First-principles data

C3 Ta3 W2 Zr1 (P3m1, trigonal) was studied in SCAN (remark: doubtful: it includes the strain energy of another functional's geometry), where its formation enthalpy equals -0.40 eV per atom.

Au(100) [Fm-3m] deposited on CaSe(100) [Fm-3m] was studied in r2SCAN+rVV10 with HSE06 band edges (remark: this method failed a lab check: a barrier's change between two metals on one substrate), where its n-type SBH equals 1.37 eV and its p-type SBH equals 1.47 eV.

Ti2WMoS2Se6 (Pmm2) (+2% biaxial strain in the (010) plane, other dimensions held) was studied in rVV10, where its lowest ω_opt(Γ) (< 0 if imaginary) equals 17.56 cm-1.

Al6 Be1 Na1 Ni4 O18 (P21/m, monoclinic) was studied in r2SCAN, where its magnetic moment equals 0.00 μB/atom.

A missing gallium atom (v_Ga) in Ga1 Mg2 N4 P1 (Pmn21, orthorhombic) was studied in HSE06, where its (3+/2+) defect level above the top of the valence band equals 0.29 eV, its (3+/2+) defect level below the bottom of the conduction band equals 3.76 eV, its (1−/2−) defect level above the top of the valence band equals 1.47 eV, its (1−/2−) defect level below the bottom of the conduction band equals 2.58 eV, its (2−/3−) defect level above the top of the valence band equals 2.20 eV and its (2−/3−) defect level below the bottom of the conduction band equals 1.85 eV.

Ba3Pt2Zn (Pnma) was studied in r2SCAN, where its 5d-projected local density of states at the Fermi level per eV per barium atom equals 0.54, its 5d-projected local density of states at the Fermi level per eV per platinum atom equals 0.10 and its 3d-projected local density of states at the Fermi level per eV per zinc atom equals 0.005.

Within r2SCAN with HSE06 band edges, substitutional zirconium on the yttrium site (Zr_Y) in P1 S4 Y1 (I41/acd, tetragonal) (under growth conditions most conducive to the defect, on the 8a site at (0, 0.25, 0.38)) is found to have a defect formation energy at the valence band maximum (q = +1) of -0.76 eV, a defect formation energy at the valence band maximum (q = 0) of 1.50 eV, a defect formation energy at the valence band maximum (q = -1) of 4.06 eV, a defect formation energy at the valence band maximum (q = -2) of 7.12 eV and a defect formation energy at the valence band maximum (q = -3) of 9.83 eV.

Within r2SCAN, Cu4MnSe4 (I-42m) is found to have a largest local moment of 3.76 μ_B, a Js of 0.21 T, a magnitude of the spin polarization at the Fermi level of 51 % and a FM stabilisation energy against the most favourable competing order of 21 meV per magnetic atom.

The (0 1 0) surface plane of Ca2 O7 V2 (C2/m, monoclinic) (Ca termination above 2 O, from the bulk band edges) was studied in HSE06, where its surface ionization potential (IP) equals 6.73 eV.

Within r2SCAN+rVV10, amorphous Si7Ge5Te61Se27 (remark: a learned potential made the glass; this method failed its lab check; its conductivities tend to be low) is found to have an Allen–Feldman (AF) thermal conductivity at T = 300 K of 0.125 W/(m·K) and a thermal diffusivity κ/(ρc) at 300 K of 0.109 mm²/s.

SrPd4Sb2 (P42/mnm) was studied in r2SCAN, where its modulus of rigidity equals 34.6 GPa, its Young's modulus of elasticity equals 93.6 GPa, its Poisson coefficient equals 0.35, its theoretical density equals 8.91 g/cm^3, its bulk modulus of elasticity equals 105 GPa and its universal elastic anisotropy index equals 0.74.

Au1 Br2 Cl1 K2 Rb2 (P2/m, monoclinic) was studied in PBEsol, where its average volume per atom equals 36.5 Å³ per atom.

Within r2SCAN, the (1 -1 0) surface plane of Cu4 Mo5 O17 (P-1, triclinic) (O termination above Cu, O and 2 O, from the bulk band edges) is found to have a surface ionization potential (IP) of 5.77 eV.

Substitutional nitrogen on the oxygen site (N_O) in O5 Pd1 Sr2 Zn1 (Cmc21, orthorhombic) (Wyckoff site 4a, x = 0, y = 0.27, z = 0.03) was studied in r2SCAN with HSE06 band edges, where its (1+/0) defect level above the top of the valence band equals 0.30 eV, its (1+/0) defect level below the bottom of the conduction band equals 1.62 eV, its (0/1−) defect level above the top of the valence band equals 1.71 eV and its (0/1−) defect level below the bottom of the conduction band equals 0.21 eV.

Electrons in KCu2NbS4 (Ama2) was studied in HSE06 + SOC, where its Seebeck coefficient at 300 K and a carrier concentration of 1e+18 cm⁻³ equals -687 μV K⁻¹, its Seebeck coefficient at 300 K and a carrier concentration of 1e+19 cm⁻³ equals -489 μV K⁻¹, its Seebeck coefficient at 300 K and a carrier concentration of 1e+20 cm⁻³ equals -294 μV K⁻¹ and its Seebeck coefficient at 300 K and a carrier concentration of 1e+21 cm⁻³ equals -117 μV K⁻¹.

Experimentally, Tm2ZnS4 (Pnma) has a volume of 23.21 Å³/atom (diffraction). Within rVV10, olivine-type Tm2ZnS4 is found to have an average volume per atom of 23.6 Å³ per atom.